Computed values

Experimentally, GeO5Y2 (C2/c) has a volume of 14.09 Å³/atom (300 K, diffraction). HSE gives GeO₅Y₂ in C2/c a cell volume per atom of 14.2 Å³/atom.
r²SCAN+rVV10 gives lanthanum scandium telluride (LaScTe₃) in Pnma a cell volume per atom of 30.2 Å³/atom.
r²SCAN+rVV10 gives CdHg₂S₂Se in Cmc2₁ a cell volume per atom of 26.5 Å³/atom.
HSE gives intermetallic Zr₄PdHg in P4/mmm a cell volume per atom of 21.2 Å³/atom.
r²SCAN predicts that Pd₈Si₂Te in C2/m has a cell volume per atom of 15.5 Å³/atom.
r²SCAN+rVV10 predicts that molybdenum sulfide (MoS₄) in Cccm has a cell volume per atom of 20.7 Å³/atom.
MACE-MPA-0 (machine-learned potential) gives copper chromium selenide (CuCr₅Se₈) in F-43m (-1.2% (001) biaxial strain) a cell volume per atom of 20.8 Å³/atom.
MACE-MPA-0 (machine-learned potential) gives TaTi2C2N in P3m1 a cell volume per atom of 10.3 Å³/atom.
SevenNet-l3i5 (machine-learned potential) gives Sn2SiGe3 in Imm2 a cell volume per atom of 26.7 Å³/atom.
r²SCAN+U+rVV10 gives Fr2CrI4 in I4/mmm a cell volume per atom of 45.0 Å³/atom.
r²SCAN predicts that scandium rhodium oxide (ScRhO₃) in Pnma has a cell volume per atom of 10.4 Å³/atom.
GGA-PBEsol predicts that tantalum niobium carbide (TaNb₂C) in P6₃/mmc has a cell volume per atom of 14.9 Å³/atom.
r²SCAN predicts that thallium cobalt chloride (TlCoCl₃) in P6₃/mmc has a cell volume per atom of 24.5 Å³/atom.
In experiments on Dy4CrGa12 (Im-3m), the volume is 18.53 Å³/atom (295 K, diffraction). r²SCAN gives intermetallic Dy₄CrGa₁₂ in Im-3m a cell volume per atom of 18.6 Å³/atom.
r²SCAN predicts that CMn₆N₂ in P-31m has a cell volume per atom of 10.9 Å³/atom.
r²SCAN predicts that potassium copper palladium fluoride (K₂CuPdF₆) in I4/mmm has a cell volume per atom of 14.3 Å³/atom.
r²SCAN+rVV10 predicts that Pb2Bi2Te2Se3 in P-3m1 has a cell volume per atom of 31.2 Å³/atom.
DFT-LDA gives In3GaTeS3 in Pm (remark: doubtful: it relaxed to a cell whose proportions differ from the given one's by over 8%) a cell volume per atom of 23.6 Å³/atom.
SevenNet-0 (machine-learned potential) gives As₂Sb₂VZr₃ in P-6m2 a cell volume per atom of 21.4 Å³/atom.
Experimentally, CuAl (C2/m) has a volume of 14.03 Å³/atom (diffraction). r²SCAN predicts that CuAl in Cmcm has a cell volume per atom of 13.3 Å³/atom.
r²SCAN gives strontium rhodium tin antimonide (Sr₂Rh₄SnSb₃) in P-4m2 a cell volume per atom of 22.0 Å³/atom.
rMS-RPBEl predicts that zinc cadmium copper oxide (ZnCdCu₄O₆) in Pmm2 has a cell volume per atom of 11.5 Å³/atom.
GGA-PBEsol predicts that Al₂GaInP₂Sb₂ in Pm has a cell volume per atom of 25.6 Å³/atom.
In experiments on CeP (Fm-3m), the volume is 25.63 Å³/atom (diffraction). r²SCAN+rVV10 gives cerium phosphide (CeP) in Fm-3m a cell volume per atom of 25.6 Å³/atom.